First-principles data

| compound | space group | system | functional | remark | result | expt. |
|---|---|---|---|---|---|---|
| BiAu6PtBa2 | No. 12 | - | r2SCAN | - | reflectance at 450 nm 50 %; reflectance at 550 nm 56 %; reflectance at 633 nm 58 %; reflectance at 650 nm 58 % | - |
| AgMoFr2Cl6 | No. 225 | - | WC | - | net spin moment 0.3 μ_B/atom | - |
| NbMnB2 | Pnma | - | PBEsol+DMFT at 600 K with a fixed double counting, paramagnetic | - | energy gap from paramagnetic DMFT 0.0 eV; DMFT mass renormalization 1.65; DMFT electronic specific heat coefficient per formula unit 10.3 mJ/(mol K²); maximum instantaneous local moment along a single axis (DMFT) 2.06 μ_B; largest long-lived local moment of the paramagnet along a single axis from dynamical mean-field theory 0.74 μ_B | - |
| tetragonal Cu3YBa2O6 | No. 123 | - | r2SCAN | - | atomic volume 15 Å^3/atom | volume = 14.75 Å³/atom (diffraction) |
| CaZnAsF | P4/nmm | electrons | HSE06 with spin–orbit coupling | - | absolute Seebeck coefficient S(T = 600 K) at doping level N = 1e+18 cm⁻³ -533 uV/K; absolute Seebeck coefficient S(T = 600 K) at doping level N = 1e+19 cm⁻³ -342 uV/K; absolute Seebeck coefficient S(T = 600 K) at doping level N = 1e+20 cm⁻³ -184 uV/K; absolute Seebeck coefficient S(T = 600 K) at doping level N = 1e+21 cm⁻³ -62 uV/K | - |
| TiHfAs | No. 139 | - | r2SCAN | - | magnitude of e²qQ/h at the Ti site 19.9 MHz; highest pure quadrupole resonance frequency of titanium 4.27 MHz; main component Vzz of the EFG tensor at As 1.75 ×10²¹ V/m²; As-site field-gradient asymmetry parameter 0.00; magnitude of e²qQ/h at the As site 13.1 MHz; highest pure quadrupole resonance frequency of arsenic 6.57 MHz | - |
| CrTeS4 | No. 10 | at 600 K | r2SCAN+rVV10 | - | lattice thermal conductivity 5.9 W/(m K); isotopically pure lattice thermal conductivity 5.9 W/(m K); phonon thermal conductivity for a grain size of 100 nm 4.1 W/(m K); thermal diffusivity of the lattice 3.1 mm²/s; volumetric heat capacity at constant volume 1.92 MJ/(m³ K); heat-capacity-weighted anharmonic linewidth-to-frequency ratio in percent 2.2 | - |
| Mg2RuGa3 | P63/mmc | - | r2SCAN | - | reflectance at 450 nm 49 %; reflectance at 550 nm 52 %; reflectance at 633 nm 55 %; reflectance at 650 nm 55 % | - |
| CuRh5Sc2Si2 | No. 127 | - | r2SCAN | - | Bader volume averaged over Sc sites 10.3 Å^3; Bader volume averaged over Rh sites 18.8 Å^3; Bader volume averaged over Cu sites 12.5 Å^3; Bader volume averaged over Si sites 10.0 Å^3 | - |
| M'-type TaLuO4 | - | +2% biaxial strain in the (100) plane, other dimensions held | HSE06 | - | computed bandgap energy 5.8 eV | - |
| InSc3Y2N6 | No. 25 | neutral vacant yttrium site (site 1 of 2), 24-atom cell | PBEsol | doubtful: the moment doesn't fit the electron count, so bands are partly filled on this k-mesh | total magnetization of the cell 0.892 μ_B; largest local spin magnetic moment μ_spin 0.125 μ_B | - |
| beta-NaFeO2-type SnMgN2 | - | - | r2SCAN | - | dNN(Sn–N) 2.06 angstrom; dNN(Mg–N) 2.09 angstrom | - |
| InAuRa2O4 | No. 123 | - | r2SCAN shifted to the HSE06 gap | - | index of refraction at 589 nm for light polarized perpendicular to the c-axis 2.11; index of refraction for c-polarized light (589 nm) 2.24 | - |
| Cu2AgAsS4 | No. 31 | - | HSE06 | - | computed bandgap energy 1.2 eV | - |
| 2H-WSe2 | No. 194 | manganese dopant on a tungsten site | HSE06 | - | trap level Et − Ev (-/0) 0.93 eV; trap depth Ec − Et (-/0) 0.59 eV | - |
| rock-salt CrN | - | - | PBE+D3 | - | Cr spin moment 1.99 μ_B | ordered moment = 2.4 μB (for Cr, in the orthorhombic phase below the Néel point, by neutron diffraction) |